First-principles data

Ba2As in Fm-3m, (110) surface, 10.9 Å film; PBEsol; surface energy γ: 0.47 J/m2
strontium copper tetrasilicate in P4/ncc, #130; r2SCAN; E_above_hull: 5 meV per atom; cohesive energy: 6.11 eV/atom; density: 3.30 g/cm^3
cubic rubidium iodide (100) deposited on tetragonal Ga2AsP(100) [zincblende (110)]; r2SCAN+rVV10 with HSE06 band edges; VBO (RbI − Ga2AsP): -1.26 eV; CBO (RbI − Ga2AsP): 1.58 eV
LaRhZn in Pnma, #62; r2SCAN; Fermi-level DOS projected onto La 5d orbitals (per eV per La atom): 0.63; Fermi-level DOS projected onto La 4f orbitals (per eV per La atom): 0.085; Fermi-level DOS projected onto Rh 4d orbitals (per eV per Rh atom): 0.25; Fermi-level DOS projected onto Zn 3d orbitals (per eV per Zn atom): 0.007
ZrMo4VN6 in R3, #146, lattice fixed to that of ZrNb4VN6; HSE06; average DOS within approximately ±0.4 eV of the Fermi level: 0.479 states/eV per atom
Sc5PS5 in C2/m; r2SCAN; average volume of scandium atoms by Bader partitioning: 10.4 Å³; average volume of phosphorus atoms by Bader partitioning: 26.6 Å³; average volume of sulfur atoms by Bader partitioning: 26.9 Å³
Rb2SnBr2Cl2 in I4/mmm; r2SCAN+rVV10 shifted to the HSE06 gap; refractive index perpendicular to the c axis at 589 nm: 2.38; index of refraction along c at a wavelength of 589 nm: 1.98
BaAg2SnSe3S in P1, holes; r2SCAN+SOC (remark: The undoped crystal's own electrons and holes change the coefficient by 10 μV/K or more up to 10¹⁸ per cm³ at 600 K and up to 10¹⁹ at 900 K, and the second set's often at heavier doping and lower temperature too. Those values hang on the gap, and on giving electrons and holes the same relaxation time. r2SCAN usually makes a gap too narrow. HSE06 gives these bands a gap of 0.98 eV); thermopower S with 1e+18 carriers/cm³ at 900 K: 141 μV/K; thermopower S with 1e+19 carriers/cm³ at 900 K: 317 μV/K; thermopower S with 1e+20 carriers/cm³ at 900 K: 155 μV/K
Sc2ZrS3 in P63/mmc, #194; r2SCAN; modulus of rigidity: 65.0 GPa; modulus of elasticity in tension: 164 GPa; Poisson's coefficient ν: 0.26; density: 4.33 g/cm^3; bulk modulus −V(∂P/∂V): 116 GPa; A^U: 0.26
mullite-type Bi2Ga4O9, start: r²SCAN; GW (G0W0 from r2SCAN); calculated band gap: 4.82 eV [measured: band gap = 2.75 eV (powder)]
C20H22CuO4 in P-1, #2; r2SCAN+rVV10 shifted to the HSE06 gap; zero-frequency electronic refractive index: 1.82; electronic dielectric constant: 3.31; refractive index at a wavelength of 589 nm: 1.89; optical birefringence (λ → ∞): 0.527; optical anisotropy Δn (589 nm): 0.626; Abbe number: 15
rock salt neodymium bismuthide, (110)-oriented surface, half a plane of NdBi termination above NdBi; r2SCAN+rVV10; work function φ: 3.95 eV